PtPSe4 in C2/m by r2SCAN+rVV10 => monolayer thickness between outermost atomic centers 2.88 Å, interlayer distance in the bulk crystal 5.89 Å, d_min (interlayer, atom to atom) 3.61 Å
BaTi₂O₅ (barium dititanate) in Pnma by DFT (r2SCAN) => average second-order on-site IFC of Ba atoms 101 N/m, average second-order on-site IFC of Ti atoms 435 N/m, average second-order on-site IFC of O atoms 206 N/m
TiRuNiZn in Pmmm by DFT (PBEsol) => average volume per atom 12.8 Å³/atom
AgLaSn in P6₃/mmc by hybrid DFT (HSE06) => average volume per atom 27.1 Å³/atom
Ti₂ZnN in P6₃/mmc, +1.2% axial strain in the [1-100] direction by DFT (r2SCAN) => lowest ω_opt(Γ) (< 0 if imaginary) 84.34 cm⁻¹
Mg₄PdPtSi₂ in P-6m2 by DFT (r2SCAN) => average volume per atom 17.0 Å³/atom
YPt₄CuGa₂ in R-3m by DFT (r2SCAN) => bulk elastic modulus 148 GPa
Mg₃Nb₂O₈ in C2/m by HISS => CBM effective mass 2.04 mₑ
MoB₂ (molybdenum diboride) in R-3m, spin-orbit: if heavy by DFT (r2SCAN) => r2SCAN resistivity of a square wire of width 8 nm at room temperature, including any spin-orbit correction 19.0 uOhm cm
HfNbMo₁₄ in Cmmm by DFT (r2SCAN) => N(E_F) 0.50 per eV per atom
TaNiPtCu in I-4m2 by DFT (r2SCAN) => number of electrons in occupied 5d states per Ta atom 4.1, tantalum 5d band centre (filled states only, Fermi level at zero) -3.73 eV, number of electrons in occupied 3d states per Ni atom 8.8, nickel 3d band centre (filled states only, Fermi level at zero) -2.49 eV, number of electrons in occupied 5d states per Pt atom 8.9, platinum 5d band centre (filled states only, Fermi level at zero) -4.91 eV
C₈H₈O₁₄P₂Sn₄ in P2₁/c by r2SCAN+rVV10 => effective mass of holes at 4° to the ab-plane normal 1.2 mₑ, effective mass of holes at 4° to the a-axis 6.6 mₑ, hole effective mass along b 8.5 mₑ
double half-Heusler Ti₂FeNiSb₂ by HSEsol => formation energy per atom -0.58 eV/atom
KMnOsO₆ in P312 by DFT (r2SCAN) => magnitude of the Mn spin magnetic moment with spin-orbit coupling 2.42 Bohr magnetons, magnitude of the Os spin magnetic moment with spin-orbit coupling 0.40 Bohr magnetons
Pt₃Ge₂(211) surface in Pnma by DFT (r2SCAN) => workfunction 4.92 eV
CaY₂O₄ in Fd-3m by DFT (r2SCAN) => Fröhlich effective mass for holes 2.2 mₑ, electron Fröhlich mass 0.74 mₑ
orthorhombic germanium monosulfide in Pnma by optB86b-vdW => sliding barrier ΔE_slide 8.65 meV/Å^2
Ti₂Mn₃Ge in P6₃/mmc by DFT (r2SCAN) => R(450 nm) 52 %, R(550 nm) 52 %, R(633 nm) 57 %, R(650 nm) 57 %
In₃Mo₄Se₈ in R-3m by DFT (r2SCAN) => average volume per atom 22.7 Å³/atom
TiNb₂Al₉ in Fmmm by r2SCAN+SOC => calculated bandgap 0.00 eV
Hf₆NiSn₂ in P-62m by DFT (r2SCAN) => density of states at the Fermi level with spin-orbit coupling 0.65 per eV per atom
V3Si on InGaP2(001) by r2SCAN with HSE06 band edges (remark: this method failed a lab check: a barrier's change between two contacts on one III–V crystal; this method failed a lab check: a barrier's change between two nitrides or other such compounds on Si or Ge) => n-type Schottky barrier 0.721 eV, p-type Schottky barrier 1.01 eV
Sc₂SbSe in Pmmn by DFT (r2SCAN) => formation energy per atom -1.46 eV/atom
chalcopyrite cadmium silicon arsenide by hybrid DFT (HSE06) => calculated minimum direct band gap 1.32 eV, calculated band gap with SOC 1.27 eV [measured: band gap = 1.55 eV, band gap = 1.55 eV (chalcopyrite, 298 K, direct)]
PrCuO₂ in R-3m by DFT (r2SCAN) => CBM effective mass 0.64 mₑ
Rh₂Te in I4/mmm, spin-orbit: if heavy by Ziman's formula (on r2SCAN's electron-phonon coupling, with PBEsol's spin-orbit correction) => d ln ρ_e-ph/dT at room temperature (r2SCAN, SOC-corrected where applicable) 0.347 % per K
Ba(NH₃)(BH₄)₂ in Pnma, n-type carriers by r2SCAN with spin–orbit coupling => peak thermoelectric power factor per relaxation time at room temperature 14 ×10¹⁰ W/(m K² s), peak thermoelectric power factor per relaxation time at 900 K 18 ×10¹⁰ W/(m K² s)
Cu₂HgSnSe₃S in Cm, sulfur vacancy, in the growth limit that most favours this defect by r2SCAN with HSE06 band edges (remark: further charges may be stable) => formation energy ΔE_f with the Fermi level at the center of the bandgap 0.98 eV
Ca₄As₂S in I-42d by DFT (r2SCAN) => E above hull 17 meV/atom, E_coh 4.10 eV/atom, D_calc 3.30 g/cc
SrNb₂O₆ (strontium metaniobate) in C2/m by AM05 => calculated bandgap 3.58 eV [measured: SrNb2O6 (P21/c): band gap = 4.18 eV (powder, UV-vis diffuse reflectance absorption edge)]
Mn₄Fe₃Al in R-3m by DFT (r2SCAN) => maximum atomic magnetic moment μ_max 3.45 Bohr magnetons, J_s 1.46 T, spin polarization ratio at the Fermi energy (absolute value) 12 %, E(lowest non-FM order) − E(FM) -82 meV per magnetic atom
PaSn4 in P4/mmm by anisotropic Eliashberg theory in PBEsol => superconducting transition temperature from anisotropic Eliashberg theory 0.0 K